Computed values

Ta6RuCo (Pm-3) was studied in HISS, where its N(E) within ~0.2 eV of EF equals 0.400 states/eV per atom. Within GFN1-xTB (tight binding), Si₃C (R3m) (at 7.5 GPa) is found to have a N(E) within ~0.2 eV of EF of 0.155 states/eV per atom and a ⟨vF⟩ of 3.908 10⁵ m/s. Within r2SCAN, B2 CoSi (+2.25% shear strain between [001] and [110]) is found to have a N(E) within ~0.2 eV of EF of 0.482 states/eV per atom, a ⟨vF⟩ of 2.672 10⁵ m/s, a spin polarization near the Fermi level of -64.13 %, a maximum local spin moment of 0.969 Bohr magnetons, a total energy per atom referenced to zero strain of 1.585 meV per atom and a shearing stress (τ) of 2.207 GPa. Within OFR2, B19 IrW (+2.4% uniaxial strain along [001], other dimensions held) is found to have a N(E) within ~0.2 eV of EF of 0.682 states/eV per atom. Within MS-B86bl, CdPd₇ (Fm3̄m) is found to have a N(E) within ~0.2 eV of EF of 1.427 states/eV per atom. Rh₂YP₂ (P4/nmm) (-2% uniaxial strain along [001]) was studied in EV93, where its N(E) within ~0.2 eV of EF equals 0.545 states/eV per atom. Within PBEsol, Rh₂CoSe₄ (C2/m) (+3.6% shear strain between [001] and [010]) is found to have a N(E) within ~0.2 eV of EF of 0.694 states/eV per atom, a spin polarization near the Fermi level of -16.50 %, a maximum local spin moment of 0.550 Bohr magnetons, a total energy per atom referenced to zero strain of 3.096 meV per atom and a shearing stress (τ) of 1.601 GPa. ZnLiRbF₆ (P312) (-0.75% uniaxial strain along [0001]) was studied in HSE06, where its N(E) within ~0.2 eV of EF equals 0.856 states/eV per atom. Cu3Au-type Pt₃Cr was studied in WC, where its N(E) within ~0.2 eV of EF equals 1.235 states/eV per atom, its spin polarization near the Fermi level equals 57.65 % and its maximum local spin moment equals 2.686 Bohr magnetons. In experiments on it, the ordered moment is 2.88 μB (for Cr, polarized neutron diffraction). NiRh₂LiC (P4/mmm) was studied in PBEsol+SOC, where its N(E) within ~0.2 eV of EF equals 0.849 states/eV per atom. Al₃Co₂Fe (110) (P4/mmm) (6.0 Å film) was studied in r2SCAN, where its N(E) within ~0.2 eV of EF equals 0.474 states/eV per atom, its spin polarization near the Fermi level equals -12.91 % and its maximum local spin moment equals 2.572 Bohr magnetons. Within AM05, ordered ScGa₀.₅Al₁.₅ (Pmm2) is found to have a N(E) within ~0.2 eV of EF of 0.384 states/eV per atom.